Calculated properties

mBEEF run on Mn2Al2Si (P-3m1) finished: cell volume per atom = 14.2 Å³ per atom
HSE06+D3 run on GeI3 (#148), pressurized to 2 GPa finished: cell volume per atom = 37.6 Å³ per atom
r²SCAN run on silica (#15) finished: cell volume per atom = 15.9 Å³ per atom [experimental value: SiO2 (P3121): volume 12.62 Å³/atom (diffraction)]
r²SCAN run on Y2Ni3Ge2 (C2/m) finished: cell volume per atom = 16.6 Å³ per atom
r²SCAN run on Gd2Ti1.5Ru0.5O7 (#227), random mixed crystal finished: cell volume per atom = 12.0 Å³ per atom
r²SCAN run on Rh3Ag2Cu2 (#107) finished: cell volume per atom = 14.2 Å³ per atom
PET-OMat-S (machine-learned potential) run on Ta2VO6 (#136) (remark: not the ground state) finished: cell volume per atom = 12.0 Å³ per atom [experimental value: volume 11.05 Å³/atom (diffraction)]
PBEsol run on lithium fluoride, -0.8% biaxial strain parallel to (110) finished: cell volume per atom = 7.9 Å³ per atom [experimental value: unstrained LiF (Fm-3m): volume 8.17 Å³/atom (diffraction)]
r²SCAN+rVV10 run on CdClF (R-3m) finished: cell volume per atom = 18.7 Å³ per atom
r²SCAN+rVV10 run on Rb6AuBr3Cl2 (#12) finished: cell volume per atom = 38.4 Å³ per atom
r²SCAN run on Rh5B2 (#15) finished: cell volume per atom = 11.7 Å³ per atom
r²SCAN run on Ba2InNpO6 (Fm-3m) finished: cell volume per atom = 15.7 Å³ per atom
PET-MAD-S 1.6 (machine-learned potential) run on VTa2Mo (#123) finished: cell volume per atom = 16.4 Å³ per atom
r²SCAN run on MnCo2Ga4 (R-3m) finished: cell volume per atom = 13.3 Å³ per atom
SevenNet-0 (machine-learned potential) run on CuIn (#194) finished: cell volume per atom = 19.3 Å³ per atom
PET-MAD-S 1.6 (machine-learned potential) run on GeSi3 (P-6m2), -3% biaxial strain in the (0001) plane finished: cell volume per atom = 19.8 Å³ per atom